| compound | symmetry | system | method | remark | theoretical VBM–CBM gap [eV] | experimental value |
|---|---|---|---|---|---|---|
| rhombohedral Ga$_{2}$Al$_{2}$BP$_{5}$ | R3m | R3m order with 29% unlike pairs | HSE06 hybrid DFT | - | 1.67 | - |
| monoclinic GeAsP | P2$_{1}$ | - | HSE06 hybrid DFT | - | 1.45 | - |
| PtSrBaSi | - | thin film exposing the (11-20) face, about 11 Å thick (on the ordered crystal's own axes), with K for the outermost Ba | HISS+SOC | - | 0.00 | - |
| triclinic Sn$_{2}$GaCsF$_{8}$ | P-1 | - | HSE06 hybrid DFT | - | 4.02 | - |
| orthorhombic AlPt$_{4}$Y | Cmmm | - | r2SCAN meta-GGA | - | 0.00 | - |
| orthorhombic C$_{2}$HgN$_{2}$S$_{2}$ | Cmce | - | HSE06+D3(BJ) | - | 2.56 | - |
| trigonal MgBr$_{2}$ | P-3m1 | - | r2SCANh | - | 5.90 | band gap = 8.2 eV |
| rhombohedral BaGeF$_{6}$ | R-3m | on the lattice of BaSiF6 | DFT-LDA | - | 5.97 | - |
| rhombohedral Bi$_{2}$PdCs$_{6}$ | R-3m | - | HSE06 hybrid DFT | - | 0.11 | - |
| monoclinic Al$_{2}$O$_{3}$ | Cc | - | HSE06 hybrid DFT | - | 5.70 | Al2O3 (sapphire, R-3c): band gap = 9.0 eV |
| orthorhombic Cu$_{2}$SiS$_{3}$ | Cmc2$_{1}$ | - | WC | - | 1.21 | Cu2SiS3 (phase not stated): band gap = 2.56 eV |
| CsAgTcCl6 | P-31c | - | HSE06 hybrid DFT | - | 2.62 | - |
| monoclinic ZnCdPbMgTe$_{4}$ | P2/m | - | HSE06 hybrid DFT | - | 0.27 | - |
| beta-WO$_{3}$ | Pbcn | - | HSE06 hybrid DFT | - | 2.70 | WO3 (phase not stated): band gap = 2.6 eV (direct) |
| GaAlN2 | P-4m2 | +0.8% biaxial strain in the (001) plane | GW (G0W0 from r2SCAN) | doubtful: the differences between the cells may be largely numerical noise or rounding | 4.30 | - |
| monoclinic Pt$_{2}$Y$_{6}$Te$_{3}$Se | C2/m | - | HSE06 hybrid DFT | - | 0.00 | - |
| orthorhombic GaInCuZr | Pmmm | - | r2SCAN meta-GGA | - | 0.00 | - |
| tetragonal Al$_{4}$Cu$_{3}$La$_{2}$Mg | P-4m2 | - | HSE06 hybrid DFT | - | 0.00 | - |
| monoclinic C$_{16}$H$_{14}$F$_{3}$N$_{5}$O | P2$_{1}$ | - | HSE06 hybrid DFT | - | 4.47 | - |
| trigonal Ga$_{5}$InP$_{3}$Sb$_{3}$ | P3m1 | at 3 GPa | r2SCAN+D3(BJ) | - | 0.00 | - |
| rhombohedral InTe | R-3m | - | HSE06+D3(BJ) | - | 0.94 | InTe (tetragonal TlSe-type, I4/mcm): band gap = 0.4 eV (77 K, scanning tunnelling spectroscopy) |
| tetragonal MnCa$_{2}$O$_{4}$ | I4/mmm | - | GW (G0W0 from r2SCAN) | - | 2.81 | - |
| trigonal VInMgCl$_{6}$ (11-20) | P312 | 12.6 Å film | DFT (PBEsol) | - | 0.00 | - |
| orthorhombic perovskite NbKO$_{3}$ | - | - | r2SCAN meta-GGA | - | 2.50 | - |